DFT results

Measurements on V (Im-3m) find a volume of 13.85 Å³/atom (diffraction). With DFT (LDA), we obtain for V in Im-3m a volume of 12.6 Å³/atom.

With r2SCAN+rVV10, we obtain for Li2TiTeO6 in Pnn2 a volume of 10.3 Å³/atom.